PET-OMAD-S (machine-learned potential) gives InB3P4 (I-42m) a volume of 14.3 Å³/atom.
PET-MAD-S 1.6 (machine-learned potential) predicts that NaCl-type scandium monosulfide (ε_biax = +3% in the (111) plane) has a volume of 18.3 Å³/atom. Experiment gives unstrained ScS (Fm-3m) a volume of 17.23 Å³/atom (diffraction).